Simulation summary

| Crystal | Space group | Functional | Volume [Å^3/atom] | expt. |
|---|---|---|---|---|
| BaAuSi2P3 | P21/m | AM05 | 22.7 | - |
| monoclinic Br$_3$GdY | C2/m | r2SCAN+rVV10 | 29.9 | - |
| FeRh2Ir | Cmmm | DFT-r2SCAN | 13.6 | - |
| beta-Ge$_2$Mo | I4/mmm | MS2 | 14.9 | Ge2Mo (Pnma): volume = 15.65 Å³/atom (diffraction) |
| Sr4AuZn3 | Pmm2 | DFT-HSE06 | 32.0 | - |
| monoclinic C$_{13}$H$_9$NO$_2$ | P2$_1$ | r2SCAN+rVV10 | 9.3 | - |
| tetragonal Bi$_3$Pd$_{12}$Si | P4/mmm | DFT-r2SCAN | 16.5 | - |
| tetragonal Al$_5$CuY | P4/mmm | SevenNet-l3i5 (machine-learned potential) | 18.1 | - |
| cubic Cr | Pm$\bar{3}$n | DFT-PBEsol | 11.3 | Cr (Im-3m): volume = 11.99 Å³/atom (diffraction) |
| monoclinic Cu$_7$Se$_4$ | C2/m | DFT-r2SCAN | 17.8 | - |
| EuSe2 | I4/mcm | RPBE | 27.5 | - |
| orthorhombic CaPtZn$_2$ | Pnma | DFT-r2SCAN | 19.0 | - |